Computed values

With HISS, we obtain for Zr6AlSnC2 (space group Fm-3m) a calculated band gap of 0.0 eV.
With GW (G0W0@r²SCAN), we obtain for Na$_3$HF$_2$ (space group Immm) a calculated band gap of 8.4 eV.
With hybrid DFT (HSE06), we obtain for TlBa2MnCl8 (space group P-1) a calculated band gap of 1.8 eV.
With DFT (LDA), we obtain for Sr2CaO2I2 (space group C2/m) a calculated band gap of 3.0 eV.
Calculations on CsRu(SO$_4$)$_2$ (space group R$\bar{3}$) with hybrid DFT (HSE06) yield a calculated band gap of 2.7 eV.
Calculations on HfTa$_2$Si$_2$ (space group P4/mbm) with MS2 yield a calculated band gap of 0.0 eV.
With DFT (r2SCAN), we obtain for CoRh$_4$CuGa$_2$ (space group P4/mmm) a calculated band gap of 0.0 eV.
With hybrid DFT (HSE06), we obtain for Rb$_2$K$_2$PuO$_6$ (space group C2/m) a calculated band gap of 2.7 eV.
Calculations on WPtCuZn (space group F$\bar{4}$3m) with DFT (r2SCAN) yield a calculated band gap of 0.0 eV.
Calculations on Fe$_2$BeSi (space group I4/mmm) with DFT (r2SCAN) yield a calculated band gap of 0.0 eV.
With DFT (r2SCAN), we obtain for Rb$_2$LaBiS$_4$ (space group P2/m) a calculated band gap of 2.3 eV.
Calculations on Cu$_6$Sn$_5$ (space group C2/c) with DFT (r2SCAN) yield a calculated band gap of 0.0 eV. Experiment gives it a band gap of 0 eV (metallic, no gap).
With DFT (PBEsol), we obtain for CsBeBrCl$_2$ (space group Cc) a calculated band gap of 5.1 eV.
With hybrid DFT (HSE06), we obtain for SiC (space group R$\bar{3}$m) a calculated band gap of 1.1 eV. Experiment gives SiC (2H, P63mc) a band gap of 3.33 eV (indirect, exciton gap).
With PBE+U, we obtain for Rb$_2$CuVS$_4$ (space group Fddd) a calculated band gap of 1.4 eV.
Calculations on B$_3$Sb$_2$As (space group P3m1) with DFT (r2SCAN) yield a calculated band gap of 0.8 eV.